Computed values

Crystal, Symmetry, Case, Theory, Remark, Result, observed
trinickel silicide (Ni3Si), Pm-3m, under uniaxial strain of -0.8% in the [110] direction, DFT-LDA, doubtful, density of states within about 0.2 eV of the Fermi level 0.438 states/eV per atom, -
NaLi(NO3)2, Pc, -, r2SCAN meta-GGA, -, computed least direct gap 3.67 eV, -
Ti5Te4, I4/m, -, r2SCAN+rVV10, -, density 6.34 g/cm³; energy above competing phases -71 meV/atom; cohesive energy 4.64 eV/atom, -
ε-titanium hydride, -, external pressure of 3 GPa, DFT (PBEsol), -, bulk modulus 162 GPa, "TiH2 (I4/mmm): bulk modulus = 146 GPa (powder, synchrotron X-ray diffraction in a diamond anvil cell to 34 GPa)"
TlSbSe2, R3m, "gap: HSE06, wavelength: 589, thickness: 500", "an independent-particle absorption spectrum (r2SCAN, shifted to HSE06's gap)", -, computed height of the onset of absorption above the band gap 0.18 eV; spread of the onset of absorption between polarisations 0.32 eV; absorption coefficient at 589 nm 48.16 per μm; limiting solar efficiency of a film 500 nm thick 12.6 %, -
sulvanite-type Cu3NbTe4, P-43m, -, r2SCANh, -, computed least direct gap 2.09 eV; density 6.18 g/cm³, -
cesium tetrafluoroargentate(III) (CsAgF4), P-62m, -, r2SCAN meta-GGA, -, computed least direct gap 0.45 eV, -
L11 PtCu, R-3m, "+3% biaxial strain in the (0001) plane, other dimensions held", DFT (PBEsol), -, phonon-limited resistivity at 300 K 4.2 μΩ cm, -
γ-TiAl, P4/mmm, -, DFT (PBEsol), -, density of states within about 0.2 eV of the Fermi level 0.907 states/eV per atom; mean Fermi velocity 3.679 10⁵ m/s; shear modulus (Hill average) 72.19 GPa; Young's modulus (Hill average) 180.5 GPa; elastic constant C11 207.3 GPa; elastic constant C12 63.67 GPa, "TiAl (γ, P4/mmm): shear modulus = 75.7 GPa (298 K), Young's modulus = 170 GPa (298 K, approximate)"
KAlH4P4O14, P-1, -, r2SCAN+rVV10, -, formation energy -2.23 eV per atom, -
RhAuZn2, P4/mmm, -, r2SCAN meta-GGA, -, volume 14.3 Å³ per atom, -
NaYSe2, R-3m, -, r2SCAN+rVV10, -, computed Kane energy of the transition across the least direct gap 2.48 eV, -